{"compound": "a-IGTO (Sn:Ga:In = 38:32:30)", "method": "r2SCAN+rVV10", "remark": "a learned potential made the glass; this method failed its lab check; its conductivities tend to be low", "thermal conductivity at 100 K from Allen-Feldman theory [W/m·K]": 0.447, "thermal conductivity at 150 K from Allen-Feldman theory [W/m·K]": 0.594, "thermal conductivity at 200 K from Allen-Feldman theory [W/m·K]": 0.696, "thermal conductivity at 250 K from Allen-Feldman theory [W/m·K]": 0.767, "thermal conductivity at 400 K from Allen-Feldman theory [W/m·K]": 0.879, "thermal conductivity at 500 K from Allen-Feldman theory [W/m·K]": 0.913}
{"compound": "KPbFe2Br8", "space_group": "C2/m", "method": "r2SCAN+U+rVV10", "energy above the convex hull [meV per atom]": 95, "density [g cm⁻³]": 4.05, "formation energy per atom including spin-orbit coupling [eV/atom]": -0.916}
{"compound": "MnF3", "space_group": "C2/c", "method": "r2SCAN+rVV10", "remark": "the magnetic order is undecided", "largest atomic magnetic moment [Bohr magnetons]": 3.27, "magnetization [T]": 0.96, "energy advantage of parallel spin alignment over the best alternative arrangement [meV per magnetic atom]": 6.6, "experimental value": "ordered moment = 4 μB (monoclinic, for Mn, neutron diffraction)"}
{"compound": "Sr16MoSi7O32", "space_group": "P1, No. 1", "method": "PBEsol", "modulus of rigidity (G) [GPa]": 40, "elastic modulus [GPa]": 104}
{"compound": "CaV2O(PO4)2", "space_group": "Pnma, No. 62", "method": "HSE06", "magnitude of the largest V magnetic moment within atomic spheres [Bohr magnetons]": 1.59}
{"compound": "BaAg2SiSe2S2", "space_group": "C2", "method": "r2SCAN and r2SCAN+rVV10", "largest linear electro-optic coefficient [pm/V]": 5.29, "largest EO figure of merit n³r [pm/V]": 78.8, "highest n³r normalized by the relative permittivity in the field direction [pm/V]": 6.04}
{"compound": "BaSrYBiO6", "space_group": "P222, No. 16", "method": "r2SCAN", "m_e*[001] [m₀]": 0.57, "b-axis electron effective mass [m₀]": 0.59, "electron m* (∥ a) [m₀]": 0.60}
{"compound": "MgHf2Ta2C2", "space_group": "R-3m, No. 166", "method": "r2SCAN", "density [g cm⁻³]": 11.43, "E_hull (compound itself excluded from the hull) [meV per atom]": 80, "cohesive energy [eV/atom]": 7.08, "N(E_F) [per eV per atom]": 0.38}
{"compound": "Ni2P", "space_group": "P-62m, No. 189", "method": "r2SCAN", "V/N [Å³/atom]": 10.9, "experimental value": "volume = 11.17 Å³/atom (diffraction)"}
{"compound": "Mg3Au2Ga2", "space_group": "Cmmm, No. 65", "method": "r2SCAN", "5d orbital population per Au atom (occupied states)": 9.8, "occupied Au 5d band center relative to the Fermi level [eV]": -5.08, "4s orbital population per Ga atom (occupied states)": 1.3, "occupied Ga 4s band center relative to the Fermi level [eV]": -6.59, "4p orbital population per Ga atom (occupied states)": 2.7, "occupied Ga 4p band center relative to the Fermi level [eV]": -3.75}
{"compound": "Ca4Ta2O9", "space_group": "P63/m", "method": "r2SCAN", "electric field gradient V_zz at Ta [×10²¹ V/m²]": 25.8, "η of the EFG at Ta": 0.00, "modulus of the tantalum nuclear quadrupole coupling e²Qq/h [MHz]": 1976, "highest-frequency Ta NQR line [MHz]": 424}
{"compound": "SrCu4Ag8", "space_group": "I4/mmm, No. 139", "method": "r2SCAN", "electric field gradient V_zz at Cu [×10²¹ V/m²]": 3.12, "η of the EFG at Cu": 0.79, "modulus of the copper nuclear quadrupole coupling e²Qq/h [MHz]": 16.6, "highest-frequency Cu NQR line [MHz]": 9.11}
{"compound": "Sr2Rh3CuAs4", "space_group": "P-4m2, No. 115", "method": "r2SCAN", "interband ε_2 at 3 eV": 5.9, "interband ε_2 at 5 eV": 7.6}
{"compound": "Sr17Ti14O45", "space_group": "Amm2", "method": "r2SCAN+U", "magnetization M [μB per atom]": 0.00}
{"compound": "alpha-CrO(OH)", "space_group": "R3m, No. 160", "method": "r2SCAN+U+rVV10", "elastic stiffness C11 [GPa]": 284, "elastic stiffness C12 [GPa]": 79.6, "elastic stiffness C13 [GPa]": 53.3, "elastic stiffness C33 [GPa]": 236, "elastic stiffness C44 [GPa]": 17.1, "elastic stiffness C14 [GPa]": -0.6}
{"compound": "SiS2", "space_group": "C2221", "method": "AM05", "remark": "doubtful", "harmonic mean of the directional hole effective masses [m₀]": 1.358}
{"compound": "GeSiCl", "space_group": "P-3m1, No. 164", "method": "r2SCAN+rVV10", "ab-plane effective electron mass [m₀]": 0.22, "m_e*[001] [m₀]": 32}
{"compound": "K2Au2SnS4", "space_group": "P-1, No. 2", "system": "structure from r2SCAN with the rVV10 vdW correction", "method": "G0W0@PBE", "calculated bandgap [eV]": 2.98, "experimental value": "band gap = 2.75 eV (triclinic)"}
{"compound": "ZnHfO3", "space_group": "R3c, No. 161", "method": "mTASK", "electron effective mass m* [m₀]": 0.44}
{"compound": "YMgAl4", "space_group": "P-3m1, No. 164", "method": "r2SCAN", "electronic DOS at the Fermi energy [per eV per atom]": 0.40}
{"compound": "Zr2Cu2Au", "space_group": "P4/mbm, No. 127", "method": "r2SCAN", "resistivity–mean free path product along the worst axis [×10⁻¹⁶ Ω m²]": 22.5}
{"compound": "C11H19ClNNbOSi", "space_group": "P-1, No. 2", "method": "r2SCAN+rVV10", "modulus of the niobium nuclear quadrupole coupling e²Qq/h [MHz]": 101, "highest-frequency Nb NQR line [MHz]": 15.9, "electric field gradient V_zz at Si [×10²¹ V/m²]": 4.07, "η of the EFG at Si": 0.53, "electric field gradient V_zz at O [×10²¹ V/m²]": -6.06, "η of the EFG at O": 0.91}
{"compound": "2H-CuAlO2", "space_group": "P63/mmc", "system": "Al on Cu's site", "method": "HSE06", "trap level E_t − E_v (2-/-) [eV]": 3.41, "trap depth E_c − E_t (2-/-) [eV]": 0.09}
{"compound": "Ba3Mn2O8", "space_group": "R-3m, No. 166", "system": "(0001)-oriented surface, top layer Ba, then 3 O, from the bulk band edges", "method": "HSE06", "E_vac − E_CBM [eV]": 1.05}